When Bi<sub>3</sub>InTe<sub>6</sub> (No. 160) is calculated with r2SCAN+rVV10, the compression modulus is 30 GPa.
When SrSc2S4 (Cmcm) is calculated with MACE-MPA-0 (machine-learned potential), the compression modulus is 67 GPa.
We ran r2SCAN meta-GGA on Cu<sub>4</sub>MnPd<sub>4</sub> (No. 139) and found that its compression modulus is 164 GPa.
We ran r2SCAN meta-GGA on GePd<sub>5</sub>Si (No. 123) and found that its compression modulus is 178 GPa.
We ran r2SCAN meta-GGA on MoNiRh (No. 44) and found that its compression modulus is 273 GPa.
When CsOH·3H<sub>2</sub>O (No. 14) is calculated with r2SCAN+rVV10, the compression modulus is 21 GPa.
When O<sub>9</sub>ScTa<sub>3</sub> (No. 62) is calculated with DFT (PBEsol), the compression modulus is 147 GPa.
We ran r2SCAN meta-GGA on MnPdSi (No. 189) and found that its compression modulus is 143 GPa.
We ran r2SCAN meta-GGA on CaMg2In (F-43m) and found that its compression modulus is 38 GPa.
When Ga<sub>2</sub>Ge<sub>4</sub>Mn<sub>6</sub>Sc (No. 187) is calculated with r2SCAN meta-GGA, the compression modulus is 90 GPa.
We ran r2SCAN meta-GGA on CoRu<sub>2</sub>Sc<sub>3</sub> (No. 65) and found that its compression modulus is 130 GPa.
When CaIn2F8 (C2/m) is calculated with r2SCAN meta-GGA, the compression modulus is 68 GPa.
When Br<sub>4</sub>CsMo (No. 14) is calculated with r2SCAN meta-GGA, the compression modulus is 10 GPa.
Experiment gives ZrTiO4 (columbite-type (alpha-PbO2), disordered cations, Pbcn) a bulk modulus of 144 GPa (ceramic, 300 K, high-pressure x-ray diffraction). We ran r2SCAN meta-GGA on zirconium titanate (No. 1) and found that its compression modulus is 192 GPa.
Measurements on CdSe (wurtzite, P63mc) find a bulk modulus of 53 GPa. We ran HSE06+D3 on zinc-blende cadmium(II) selenide (No. 216) and found that its compression modulus is 57 GPa.
When GaMg<sub>2</sub>N (No. 166) is calculated with r2SCAN meta-GGA, the compression modulus is 68 GPa.